DFT results

1. Sr2MgWO6 [P21/c]: HSE06 theoretical E_gap 4.50 eV; vs experiment: Sr2MgWO6 (I4/m): band gap = 3.6 eV (powder, diffuse reflectance)
2. Bi2Ge3Se6 [#160]: optB86b-vdW theoretical E_gap 0.00 eV
3. ScO2 [C2/m]: HSE06 theoretical E_gap 5.31 eV
4. Cu2SrSe2 [#164]: HSE06 theoretical E_gap 1.66 eV
5. CuIrNi14 [#38]: HSE06 theoretical E_gap 0.00 eV
6. GaRu2YC [#63]: HSE12s theoretical E_gap 0.00 eV
7. Ba2AuO2Br [R-3m]: HSE06 theoretical E_gap 3.48 eV
8. PtPd2Sc3 [#123]: HSE06 theoretical E_gap 0.00 eV
9. C16H16N2 [#14]: r2SCAN+rVV10 theoretical E_gap 2.45 eV
10. Cu2GeTe3 [#44], -2.25% uniaxial strain along [001], other dimensions held: PBEsol theoretical E_gap 0.00 eV
11. Mo2Co3Al [Cmmm]: vdW-DF2 theoretical E_gap 0.00 eV
12. Rh2FeBa4O9 [#150]: HSE06 theoretical E_gap 1.41 eV
13. FeKGe2O6 [#15]: HSE06 theoretical E_gap 4.20 eV
14. Li2Ba6Pb3P12O40 [#2]: r²SCAN theoretical E_gap 4.64 eV
15. UGdBa2O6 [#225]: HSE06 theoretical E_gap 3.91 eV
16. low-pressure Mg3BN3: r2SCANh theoretical E_gap 2.51 eV